With r2SCAN + SOC, we obtain for electrons in Cd4OF6 in P42/nmc, tetragonal a max. power factor/τ (T = 300 K) of 2.5 ×10¹⁰ W/(m K² s), a max. power factor/τ (T = 600 K) of 7.0 ×10¹⁰ W/(m K² s) and a max. power factor/τ (T = 900 K) of 13 ×10¹⁰ W/(m K² s).
With r²SCAN, we obtain for Ca3Mg4Ga4 in Immm a ΔE_f of -0.36 eV per atom.
With HSE, we obtain for ordered W0.5Mo0.5SeS in P-3m1, trigonal a computed E_g (direct) of 1.43 eV, a computed band gap with SOC of 1.21 eV and a computed smallest direct gap including spin–orbit coupling (SOC) of 1.33 eV. Experiment gives W0.5Mo0.5SeS (alloy, P63/mmc) an optical gap of 1.74 eV (nanostructure, UV-Vis absorbance).
Calculations on WIr5Al4 in P4/mmm, tetragonal with PET-OMAD-S (machine-learned potential) yield a lowest optical phonon frequency at Γ (imaginary shown as negative) of 57.72 1/cm.
Calculations on a crystalline MgTa/a-Al2O3 stack, with 7 interfacial O atoms per nm² with r2SCAN with HSE06 band edges (remark: a learned potential made the glass; doubtful) yield an E_F − E_v at the interface of 5.051 eV.
Calculations on Ca2NF in Fd-3m with r²SCAN yield a specific heat capacity at constant volume c_V (T = 298 K) of 0.763 kJ/(kg K).
With EAM (force field), we obtain for TiMo2Al in F-43m, cubic a lowest optical phonon frequency at Γ (imaginary shown as negative) of 170.5 1/cm.
Calculations on Ba4HgIn in P4/mmm, tetragonal with r²SCAN yield a small-sphere absorption in water over the 400–700 nm range of 39 μm²/μm³ and a small-sphere absorption in water over the 700–1350 nm range of 8.4 μm²/μm³.
Calculations on Y2ZnGe3 in Pnma, orthorhombic with r²SCAN yield an average partial charge on yttrium by Bader partitioning of 1.65 e, an average partial charge on zinc by Bader partitioning of 0.04 e and an average partial charge on germanium by Bader partitioning of -1.11 e.
Calculations on La4Pt3Au5 in Pm with r²SCAN yield a G of 26.5 GPa, an E of 73.0 GPa, a Poisson's ratio of 0.37, a crystal density of 12.8 g/cm^3, a B of 96.2 GPa and a Ranganathan–Ostoja-Starzewski anisotropy index of 0.58.
Calculations on CuRhTe4 in P2/m, monoclinic with r²SCAN yield a minimum anti-site pair energy of 1.00 eV.
Calculations on a MgSe1−xTex (x = 0.25)/gallium antimonide heterostructure grown on GaSb(110) with HSE06 + SOC yield a valence band discontinuity ΔE_v (positive if higher in MgSe0.75Te0.25) of -2.029 eV, a computed bandgap of MgSe0.75Te0.25 of 2.865 eV and a computed bandgap of GaSb of 0.593 eV.